r²SCAN run on B₃FeRh₁₀ (Fm3̄m, No. 225) finished: ΔHf = -0.18 eV per atom
r²SCAN run on CuFeSb (R3m, No. 160) finished: ΔHf = 0.10 eV per atom
MACE-MPA-0 (machine-learned potential) run on Hf₆NiPtRh₈ (I4/mmm, No. 139) finished: ΔHf = -0.80 eV per atom
RPA@r²SCAN run on Ga₂GeTe (R3̄m, No. 166) finished: ΔHf = 0.05 eV per atom
r²SCAN run on AlLa₂Mg₃Pd₂ (Cm, No. 8) finished: ΔHf = -0.60 eV per atom
LDA run on GeLuZr (P4/nmm, No. 129) finished: ΔHf = -0.75 eV per atom
SevenNet-l3i5 (machine-learned potential) run on SrPd2Al (P63/mmc) finished: ΔHf = -0.75 eV per atom
r²SCAN+U run on Ga₄O₈V (C2/m, No. 12) finished: ΔHf = -2.24 eV per atom
r²SCAN run on Au₁₂Mg₃Ti (P4/mmm, No. 123) finished: ΔHf = -0.33 eV per atom
r²SCAN run on CuGaHf (P6̄m2, No. 187) finished: ΔHf = -0.45 eV per atom
r²SCAN+U run on Cu₆O₈Sn (Fm3̄m, No. 225) finished: ΔHf = -0.99 eV per atom
PET-OMat-S (machine-learned potential) run on CdI₄Ti₂ (C2/m, No. 12) (remark: doubtful: it relaxed to a cell whose proportions differ from the given one's by over 8%) finished: ΔHf = -0.64 eV per atom
PBEsol run on Ga7P2As3Sb2 (R3m) finished: ΔHf = -0.24 eV per atom
r²SCAN+rVV10 run on galena (PbS) (Fm-3m) finished: ΔHf = -0.67 eV per atom [experiment: formation enthalpy = -100.4 kJ/mol (298 K)]
r²SCAN+rVV10 run on In7AlBi8 (F-43m) finished: ΔHf = -0.03 eV per atom
vdW-DF2 run on Ba2MnTeO6 (Fm-3m) (remark: not the ground state) finished: ΔHf = -2.26 eV per atom
r²SCAN run on Li4Ir2ZnGe (P-4m2) finished: ΔHf = -0.36 eV per atom
r²SCAN run on InPt₂SbSr (P2₁/m, No. 11) finished: ΔHf = -0.87 eV per atom
r²SCAN+U run on BaMnO₇P₂ (P2₁/c, No. 14) finished: ΔHf = -2.80 eV per atom
LDA run on TiReSe2Te2 (C2/m) (remark: doubtful: it includes the strain energy of another functional's geometry) finished: ΔHf = -0.44 eV per atom
LDA run on BiISr₂ (R3̄m, No. 166) finished: ΔHf = -1.43 eV per atom
optB86b-vdW run on Heusler Co₂SnTi finished: ΔHf = -0.39 eV per atom [experiment: formation enthalpy = -154 kJ/mol (powder, 298 K, high-temperature direct synthesis calorimetry)]
rVV10 run on Ag3Sc2InSe6 (C2/m) (remark: doubtful: it includes the strain energy of another functional's geometry) finished: ΔHf = -0.73 eV per atom
r²SCAN+rVV10 run on HMnO₅Sc₂ (P1, No. 1) finished: ΔHf = -2.91 eV per atom